YFe2Al10 (Cmcm) | r²SCAN | d ln μ/d ln V of the magnetic moment μ 13.5 | B 102 GPa
AgMgPdF6 (C2/c) | r²SCAN | d ln μ/d ln V of the magnetic moment μ -0.77 | B 44.4 GPa
CuMn2V3(PO4)6 (P1) | r2SCAN+U | d ln μ/d ln V of the magnetic moment μ 0.14 | B 129 GPa
CrRh3 (P6_3/mmc) | r²SCAN | d ln μ/d ln V of the magnetic moment μ 1.81 | B 232 GPa
Nd5Tl3 (I4/mcm) | r²SCAN (remark: 4f moments left out) | d ln μ/d ln V of the magnetic moment μ 5.19 | B 47.0 GPa
CuZnAs2O7 (P2_1/c) | r²SCAN | d ln μ/d ln V of the magnetic moment μ 0.09 | B 95.1 GPa
EuZn2As2 (P-3m1) | r²SCAN | d ln μ/d ln V of the magnetic moment μ 0.00 | B 63.0 GPa
Sc3Hf (Pmm2) | r²SCAN | d ln μ/d ln V of the magnetic moment μ 0.47 | B 67.1 GPa
SrSc5Al3 (P6_3/mcm) | r²SCAN | d ln μ/d ln V of the magnetic moment μ 0.95 | B 58.7 GPa
CuZnCr4S8 (F-43m) | r²SCAN | d ln μ/d ln V of the magnetic moment μ 0.54 | B 95.8 GPa
FeCoAl2 (Pmma) | r²SCAN | d ln μ/d ln V of the magnetic moment μ 3.43 | B 138 GPa
Mg2FeCoGe2 (Ibam) | r²SCAN | d ln μ/d ln V of the magnetic moment μ 1.08 | B 81.9 GPa
Ba2Cu3O4Br2 (I4/mmm) | r²SCAN | d ln μ/d ln V of the magnetic moment μ -0.25 | B 41.2 GPa
CaNiIrSi2 (I-4m2) | r²SCAN | d ln μ/d ln V of the magnetic moment μ 7.41 | B 124 GPa
Ca2TiWO6 (P-1) | r2SCAN+U | d ln μ/d ln V of the magnetic moment μ 0.40 | B 181 GPa
CoIr2Pt (P4mm) | r²SCAN | d ln μ/d ln V of the magnetic moment μ 0.98 | B 281 GPa
Ti6SnBi (Pm-3) | r²SCAN | d ln μ/d ln V of the magnetic moment μ 1.16 | B 111 GPa
TiIn2 (P4/mmm) | r²SCAN | d ln μ/d ln V of the magnetic moment μ 1.08 | B 73.3 GPa
Cu2MnSbO4 (P-3m1) | r2SCAN+U | d ln μ/d ln V of the magnetic moment μ 0.67 | B 93.4 GPa
Sc4Co7Ge6 (Im-3m) | r²SCAN | d ln μ/d ln V of the magnetic moment μ 3.87 | B 143 GPa
Cs3Bi2 (C2/c) | r2SCAN+rVV10 | d ln μ/d ln V of the magnetic moment μ 0.03 | B 12.3 GPa
Sc4Co3Zn (P4/mmm) | r²SCAN | d ln μ/d ln V of the magnetic moment μ 1.73 | B 92.6 GPa
Mn2FeInN (P4/mmm) | r²SCAN | d ln μ/d ln V of the magnetic moment μ 0.82 | B 120 GPa
Yb2Co12P7 (P-6) | r²SCAN | d ln μ/d ln V of the magnetic moment μ 1.20 | B 195 GPa
SrMn4S8 (R-3m) | r²SCAN | d ln μ/d ln V of the magnetic moment μ 0.41 | B 37.2 GPa
PdCr2Te4 (Fd-3m) | r2SCAN+rVV10 | d ln μ/d ln V of the magnetic moment μ 0.65 | B 68.1 GPa
Ti5ZnAl4 (P4/mmm) | r²SCAN | d ln μ/d ln V of the magnetic moment μ 1.16 | B 119 GPa
B2 cobalt monosilicide | r²SCAN | d ln μ/d ln V of the magnetic moment μ 1.15 | B 222 GPa; vs experiment: CoSi (P213): bulk modulus 207 GPa
Co2Ir (Immm) | r²SCAN | d ln μ/d ln V of the magnetic moment μ 0.60 | B 225 GPa
SnIrO4 (Cmmm) | r²SCAN | d ln μ/d ln V of the magnetic moment μ 0.44 | B 230 GPa
Mn7ZnN2 (P4/mmm) | r²SCAN | d ln μ/d ln V of the magnetic moment μ 0.76 | B 133 GPa
TiVWAl (F-43m) | r²SCAN | d ln μ/d ln V of the magnetic moment μ 3.57 | B 168 GPa